DFT results

crystal	symmetry	case	experiment	functional	V/N [Å3/atom]
Sc<sub>2</sub>BiSe	#166	-	-	vdW-DF-cx	22.9
InAl<sub>3</sub>N<sub>3</sub>As	#160	-	-	r²SCAN	14.3
HoB<sub>12</sub>H<sub>12</sub>	#15	-	-	r²SCAN	10.2
VNi	#11	uniaxially strained by -1.6% along [010]	-	GGA-PBEsol	11.4
SrPd<sub>6</sub>Pt<sub>6</sub>	#71	-	-	r²SCAN	16.8
Fe<sub>6</sub>RhPd<sub>5</sub>	#71	-	-	r²SCAN	13.7
ZnGeSe<sub>3</sub>	#148	-	-	GGA-PBEsol	22.2
TaPt<sub>2</sub>	#71	-	TaPt2 (Cmcm): volume 15.90 Å³/atom (diffraction)	rVV10	16.7
orthorhombic cesium lead bromide	-	uniaxially strained by +0.8% along [010]	unstrained CsPbBr3 (Pnma): volume 39.66 Å³/atom (293 K, diffraction)	PET-MAD-S 1.6 (machine-learned potential)	38.5
Hf<sub>5</sub>BN<sub>4</sub>	#87	at a pressure of 3 GPa	-	vdW-DF3-opt1	11.8
ZrRh2Li	P4/mmm	-	-	HSE	14.8
Ni<sub>3</sub>In<sub>2</sub>Bi	#187	-	-	r²SCAN	17.8
C18H13NO2	P-1	-	-	r2SCAN+rVV10	9.3
Rb<sub>2</sub>VI<sub>4</sub>Cl<sub>2</sub>	#12	-	-	r2SCAN+U+rVV10	35.0
Cd<sub>4</sub>N<sub>2</sub>BrI	#166	-	-	B3LYP+SOC	20.8
Sr<sub>2</sub>LaN<sub>2</sub>	#166	-	-	r²SCAN	25.1